Ti
Electron affinity: 0.076 eV

Al
Electron affinity: 0.43 eV

Ga
Electron affinity: 0.30 eV

Na
Electron affinity: 0.55 eV